Within r2SCAN, TiCrGaC (P-3m1) is found to have an EFG V_zz (Ti) of 2.20 ×10²¹ V/m², an asymmetry parameter of the electric field gradient at Ti of 0.00, a size of the Ti NMR quadrupolar coupling C_Q of 13.1 MHz, a highest nuclear quadrupole resonance frequency of titanium of 2.81 MHz, an EFG V_zz (Cr) of 1.30 ×10²¹ V/m² and an asymmetry parameter of the electric field gradient at Cr of 0.00. Within r2SCAN + spin-orbit coupling, Pb(SeO3)2 (P2_1/c) is found to have a Seebeck coefficient along the most conductive principal axis at 900 K without doping of -870 μV/K and a Seebeck coefficient α without doping (second most conductive axis, T = 900 K) of -848 μV/K. Within HSE06, RbNa2B6O10Cl (P2_12_12_1) is found to have a calculated bandgap energy of 6.82 eV. Within r2SCAN+rVV10 with HSE06 band edges, interstitial O in Te2SO7 (Pmn2_1) (remark: further charges may be stable) is found to have a 0–0 transition energy for electron capture starting from charge state 0 of 2.99 eV. Within r2SCAN + spin-orbit coupling, conduction-band electrons in orthorhombic yttrium orthoaluminate is found to have a maximum S²σ/τ at 300 K of 9.2 ×10¹⁰ W/(m K² s), a maximum S²σ/τ at 600 K of 24 ×10¹⁰ W/(m K² s) and a maximum S²σ/τ at 900 K of 37 ×10¹⁰ W/(m K² s). Within r2SCAN+D3, tolbachite (CuCl2) (C2/m) is found to have a ΔH_f of -0.77 eV/atom. Experimentally, it has a formation enthalpy of -223.4 kJ/mol (298 K). Within r2SCAN, Cu7Ag2 (P-31m) (remark: doubtful) is found to have an average DOS within approximately ±0.2 eV of the Fermi level of 0.251 states/eV per atom. Within r2SCAN, RhPd7Pt4 (P-3m1) is found to have a NN Rh–Pd separation of 2.72 Å, a Pd–Pd nearest-neighbor distance of 2.75 Å and a Pt–Pt nearest-neighbor distance of 2.75 Å. LaTaN2O (Fmmm) was studied in HSE06, where its V/N equals 13.0 Å³/atom. Ba3Bi2 (P-3m1) was studied in r2SCAN+rVV10 shifted to the HSE06 gap, where its static index of refraction (electronic only) equals 3.22, its electronic part of the relative permittivity (ε_el) equals 10.3, its refractive index at 589 nm equals 3.58, its birefringence in the long-wavelength limit equals 0.069, its optical anisotropy Δn (589 nm) equals 0.469 and its photon energy at which the direct absorption coefficient reaches 1 μm⁻¹ equals 0.89 eV. Within r2SCAN, YAu3Zn3 (R-3) is found to have a reflectance at a wavelength of 450 nm of 58 %, a reflectance at a wavelength of 550 nm of 62 %, a reflectance at a wavelength of 633 nm of 61 % and a reflectance at a wavelength of 650 nm of 60 %. Within r2SCAN, La2Co3ZnGe4 (P-4m2) is found to have a size of the Zn NMR quadrupolar coupling C_Q of 4.03 MHz and a highest nuclear quadrupole resonance frequency of zinc of 1.21 MHz. Holes in wolframite-type scandium niobate was studied in r2SCAN + spin-orbit coupling, where its maximum S²σ/τ at 300 K equals 24 ×10¹⁰ W/(m K² s), its maximum S²σ/τ at 600 K equals 41 ×10¹⁰ W/(m K² s) and its maximum S²σ/τ at 900 K equals 47 ×10¹⁰ W/(m K² s). CFN (Imm2) (at 3 GPa) was studied in rSCAN, where its effective mass of electrons equals 0.77 m_e. Within r2SCAN, ScHf2Ni2 (P4/mbm) is found to have an average interband ε₂ between 800 and 2500 nm of 49. Ca2Mg5Zn2Al (P4/mbm) was studied in r2SCAN, where its real permittivity ε′ at 633 nm equals -19 and its imaginary part of the dielectric function at 633 nm equals 9.6. Within BLYP, CrRu2MoN4 (P-3m1) is found to have an average DOS within approximately ±0.2 eV of the Fermi level of 1.002 states/eV per atom. Within HSE06, SiSe2 (silicon diselenide) (P6_322) is found to have an effective mass of electrons of 0.23 m_e. Within r2SCAN, BaPtGa2 (Cmcm) is found to have an incompressibility of 64 GPa. Within r2SCAN + spin-orbit coupling, C13H9NO2 (P2_1) is found to have a valence-band spin-splitting energy of 0.00 meV and a conduction-electron spin splitting of 0.00 meV. InAl3As4 (I-42m) (in the unit cell of InAl3P4) was studied in PBEsol+D3, where its calculated E_g (direct) equals 1.423 eV. Cd(XeF2)(BF4)2 (P2_1/c) was studied in r2SCAN+rVV10, where its ΔH_f equals -2.48 eV/atom. rock-salt potassium bromide (Fm-3m) was studied in r2SCAN+rVV10, where its modulus of elasticity in shear equals 9.2 GPa, its E equals 23.6 GPa, its Poisson coefficient equals 0.28, its density equals 2.83 g/cm³, its bulk modulus B equals 17.7 GPa and its universal anisotropy index A^U equals 2.7. When it is measured, the shear modulus is 7.83 GPa (rock salt, 298 K, Hill average of single-crystal constants, ultrasonic pulse), the Young's modulus is 26.9 GPa (cubic, single crystal), the Poisson's ratio is 0.282 (isotropic average of measured elastic constants), the density is 2.75 g/cm³ (rocksalt) and the bulk modulus is 14.7 GPa (ultrasonic). Cs3CeU2S6 (C2/m) was studied in r2SCAN+rVV10, where its electron occupation of the 5f subshell per uranium atom equals 3.1, its occupied U 5f band center relative to the valence band maximum equals -0.33 eV, its electron occupation of the 3p subshell per sulfur atom equals 4.8 and its occupied S 3p band center relative to the valence band maximum equals -3.64 eV.